Calculated properties

Formula & Symmetry & System & measured & Theory & Remark & Result \\
\hline
UCu2KBr8 & P-1 & - & - & hybrid DFT (HSE06) & - & calculated minimum direct energy gap 0.19 eV \\
Ni3Ca2 & P-3m1 & - & - & hybrid DFT (HSE06) & without LO-TO splitting & top zone-centre optical mode 283 cm^-1 \\
C9H14N2O6 & P2_1 & - & - & r²SCAN+rVV10 & - & conduction-band effective mass 8.40 mₑ \\
Fe2NiSe4 & C2/m & -0.75% biaxial strain in the (001) plane & - & PET-OMat-S (machine-learned potential) & - & strain energy 0.995 meV atom⁻¹; half-trace of the in-plane stress tensor (compression negative) -1.248 GPa \\
Mn2LaC2 & Fddd & - & - & DFT (r2SCAN) & - & mean Mn spin moment together with the spin it induces in its surroundings 2.28 μB \\
perovskite gadolinium scandium oxide & - & - & GdScO3 (Pnma): refractive index 2.17 (film, ellipsometry at 400 nm) & r²SCAN shifted to the HSE06 gap & - & refractive index n (λ → ∞) 2.02; high-frequency dielectric constant ε_∞ 4.08; index of refraction at 589 nm 2.05; long-wavelength birefringence 0.046; refractive-index anisotropy at 589 nm 0.049; Abbe coefficient 46 \\
RbVF4·2H2O(10-1) surface & C2/c & top layer H, then FHO, from the bulk band edges & - & r²SCAN+U & - & surface electron affinity 2.62 eV \\
Sb (0001) on hexagonal CdSe (0001)A & - & - & - & r²SCAN+rVV10 & this method failed a lab check: work of separation & interfacial work of separation 0.42 J/m2 \\
Ga3AgCa3Si2 & P-62m & - & - & DFT (r2SCAN) & - & lightness (L*) 83; CIE 1976 a* coordinate -3; CIELAB b* (+ yellow, − blue) 4; C*_ab 5 \\
bismuth oxyselenide & C2/c & CB electrons & - & HSE06 + SOC & - & thermoelectric power (TEP) at 900 K with doping of 1e+18 per cubic centimetre -574 μV/K; thermoelectric power (TEP) at 900 K with doping of 1e+19 per cubic centimetre -377 μV/K; thermoelectric power (TEP) at 900 K with doping of 1e+20 per cubic centimetre -191 μV/K; thermoelectric power (TEP) at 900 K with doping of 1e+21 per cubic centimetre -67 μV/K \\
Nd2CeLa3N6 & C2/m & - & - & DFT (r2SCAN) & - & interband imaginary permittivity ε″ at 0.5 eV 4.4; interband imaginary permittivity ε″ at 0.75 eV 5.5; interband imaginary permittivity ε″ at 1 eV 9.2; interband imaginary permittivity ε″ at 1.25 eV 3.1; interband imaginary permittivity ε″ at 1.5 eV 1.3; interband imaginary permittivity ε″ at 2 eV 4.1 \\
PdYP & F-43m & - & - & hybrid DFT (HSE06) & - & atomic volume 20.0 Å³ per atom \\
W3TiRb2O12 & C2 & - & - & DFT (r2SCAN) & - & avg. Bader charge (Rb) 0.92 e; avg. Bader charge (Ti) 2.40 e; avg. Bader charge (W) 3.13 e; avg. Bader charge (O) -1.14 e \\
MgScGe2 & P4/mmm & - & - & DFT (r2SCAN) & - & lightness (L*) 83; CIE 1976 a* coordinate 1; CIELAB b* (+ yellow, − blue) 4; C*_ab 4 \\
Bi6IrRh & P-1 & - & - & r²SCAN+rVV10 & - & maximum ρλ over the transport axes 32.5 ×10⁻¹⁶ Ω m² \\
Al2ZnAgSr & Imm2 & - & - & DFT (r2SCAN) & - & electric field gradient V_zz at Sr 1.52 ×10²¹ V/m²; strontium electric field gradient (EFG) asymmetry parameter 0.38; modulus of the strontium nuclear quadrupole coupling e²Qq/h 11.2 MHz; highest NQR transition frequency for Sr 1.85 MHz; electric field gradient V_zz at Ag -1.10 ×10²¹ V/m²; silver electric field gradient (EFG) asymmetry parameter 0.50 \\